DFT results

* monoclinic Al2K3As3 (P2_1/m, No. 11), Ba_K, Wyckoff position 2e (0.95, 0.25, 0.58), at the chemical potential limit most favorable to the defect: r2SCAN+rVV10 with HSE06 band edges (remark: further charges may be stable) midgap formation energy 0.25 eV
* trigonal VSr3Si2O8 (P-3m1, No. 164): r2SCAN+U Vzz at the V nucleus -0.83 ×10²¹ V/m², vanadium electric field gradient (EFG) asymmetry parameter 0.01, V quadrupolar coupling magnitude 1.04 MHz, highest nuclear quadrupole resonance frequency of vanadium 0.224 MHz, Vzz at the Si nucleus -2.99 ×10²¹ V/m², silicon electric field gradient (EFG) asymmetry parameter 0.00
* Ca2GaRuO6 (P21/c), (001) surface, ending in Ca2O2 over 2 O, from the bulk band edges: r2SCAN surface ionization energy 3.84 eV
* trigonal GaIn5P4Sb2 (P3m1, No. 156), Sb_In^× (site 3 of 5), 36-atom simulation cell, with respect to the elemental phases: PBEsol energy of formation 1.39 eV
* Y2Pd3Si2 (C2/m): r2SCAN (remark: metallic, and in good metals electrons carry most of the heat) B/G 2.38, vl 5.15 km s⁻¹, transverse sound velocity 2.67 km s⁻¹, average acoustic velocity 2.99 km s⁻¹, characteristic Debye temperature Θ 339 K, lower limit of lattice thermal conductivity 0.85 W m-1 K-1
* B2PAs (I-42d), +1.6% uniaxial strain along [001], other dimensions held: PBEsol calculated energy band gap 1.04 eV
* SnTi2C MAX phase: PBE+D3 isotropic shear modulus 104 GPa, Young's modulus (isotropic average) 253 GPa, isotropic Poisson ratio ν 0.218, elastic tensor component C11 283 GPa, elastic tensor component C12 84.9 GPa, elastic tensor component C13 81.6 GPa; vs experiment: shear modulus 83.9 GPa, Young's modulus 207.4 GPa, Poisson's ratio 0.24
* monoclinic ZnNa4O3 (Cc, No. 9): r2SCAN electron band mass 0.39 m₀
* Na2Sn2O5 (C2/m): r2SCAN average nearest-neighbor distance at the 4-coordinate Na site 2.339 Å
* cubic MgO2 (Pa-3, No. 205), H_i: r2SCAN with HSE06 band edges (remark: further charges may be stable) number of unpaired electrons (q = 0) 1, number of unpaired electrons (q = -1) 0.00
* hexagonal Rh2Th (P6_3/mmc, No. 194), free carriers (electrons): HSE06 + spin-orbit coupling thermopower S with 1e+18 carriers/cm³ at 900 K 12 μV K⁻¹, thermopower S with 1e+19 carriers/cm³ at 900 K 12 μV K⁻¹, thermopower S with 1e+20 carriers/cm³ at 900 K 9 μV K⁻¹, thermopower S with 1e+21 carriers/cm³ at 900 K -15 μV K⁻¹
* cubic Mo2Hf (Fd-3m, No. 227): RPBE lattice parameter along the a axis 7.617 Å; vs experiment: a = 7.562 Å (MgCu2 type)
* monoclinic B2PSb (C2/m, No. 12): HSE06 density of electronic states g(E) within roughly 0.2 eV on either side of the Fermi level 0.338 states/eV per atom, average band velocity magnitude at EF 11.20 10⁵ m/s
* CuIrTeO6 (C2/c): r2SCAN+U 3d-projected local density of states at the Fermi level per eV per copper atom 0.11, 5d-projected local density of states at the Fermi level per eV per iridium atom 1.44, 5s-projected local density of states at the Fermi level per eV per tellurium atom 0.016, 5p-projected local density of states at the Fermi level per eV per tellurium atom 0.028, 2p-projected local density of states at the Fermi level per eV per oxygen atom 0.17
* Fe5Ge3 (C2/c): r2SCAN 3d-projected local density of states at the Fermi level per eV per iron atom 0.59, 4s-projected local density of states at the Fermi level per eV per germanium atom 0.052, 4p-projected local density of states at the Fermi level per eV per germanium atom 0.22
* Ag2BiS3 (P-1): r2SCAN Fermi-level density of states 0.41 per eV per atom
* orthorhombic SrO2 (Pnma, No. 62): r2SCAN frequency of the strongest IR mode 258 cm^-1, absolute infrared intensity of the most intense band 308 km/mol, ΣI_IR 765 km/mol, highest polar longitudinal optical phonon frequency 884 cm^-1
* tetragonal Au2PtMg (P4/mmm, No. 123): r2SCAN 5d-projected local density of states at the Fermi level per eV per platinum atom 0.092, 5d-projected local density of states at the Fermi level per eV per gold atom 0.055
* zincblende GaAs, Bi_Ga: r2SCAN with HSE06 band edges (remark: further charges may be stable) zero-phonon line energy E_ZPL for capture of a hole by the defect with charge 0 0.74 eV, reorganization energy for hole capture by the q = 0 defect 0.19 eV, average phonon energy for hole capture in charge state 0 23 meV, lower-bound estimate of the Huang–Rhys parameter S for hole trapping in charge state 0 8.4, classical activation barrier to radiationless hole capture at a centre of charge 0 0.39 eV, emission maximum assuming radiative hole capture by a center of charge 0 0.55 eV
* orthorhombic SnCa2SrH2 (Cmcm, No. 63): r2SCAN nearest-neighbour bond length d(Ca–H) 2.22 Å, nearest-neighbour bond length d(Sr–H) 2.41 Å, nearest-neighbour bond length d(Ca–Sn) 3.35 Å
* SrAg2Te2 (P-3m1): LDA electron band mass 0.08 m₀
* non-crystalline Si24.3Na13.4B2.8O59.5: r2SCAN+rVV10 (remark: a learned potential made the glass) harmonic lattice specific heat CV at 100 K 0.338 J/g·K, harmonic lattice specific heat CV at 150 K 0.497 J/g·K, harmonic lattice specific heat CV at 200 K 0.623 J/g·K, harmonic lattice specific heat CV at 250 K 0.725 J/g·K, harmonic lattice specific heat CV at 300 K 0.810 J/g·K, harmonic lattice specific heat CV at 400 K 0.936 J/g·K
* monoclinic Np2PaCs3S6 (C2/m, No. 12): r2SCAN+rVV10 total DOS at the Fermi energy calculated with SOC 0.38 per eV per atom
* tetragonal Zn3Pt4Sr2Si (P-4m2, No. 115): r2SCAN mean atomic volume 19.2 A^3/atom
* TiPSe (Immm): r2SCAN C44 87.4 GPa, C55 106 GPa, C66 73.4 GPa
* Ba2LuNbO6 (Fm-3m): r2SCAN average Bader charge of Ba 1.59 e, average Bader charge of Lu 2.18 e, average Bader charge of Nb 2.86 e, average Bader charge of O -1.37 e
* tetragonal Al2Fe9Ta (P4/mmm, No. 123): r2SCAN interband contribution to ε2 at 3 eV 16, interband contribution to ε2 at 5 eV 7.6
* orthorhombic AlMo5 (Cmmm, No. 65): EAM (force field) (remark: without LO-TO splitting) ω_max(Γ) 301 cm^-1
* rhombohedral GaIn2Zn (R3m, No. 160): r2SCAN real part of the dielectric function at 633 nm -31, imaginary relative permittivity (2nk) at 633 nm 29
* La2Au2Zn3 (C2/m): r2SCAN average Bader volume of La 22.5 Å³, average Bader volume of Au 27.1 Å³, average Bader volume of Zn 17.9 Å³
* monoclinic VS3 (P2_1/m, No. 11): r2SCAN+rVV10 enthalpy of formation -0.79 eV per atom
* monoclinic Ba3SbO6 (P2_1/c, No. 14): r2SCAN enthalpy of formation -2.40 eV per atom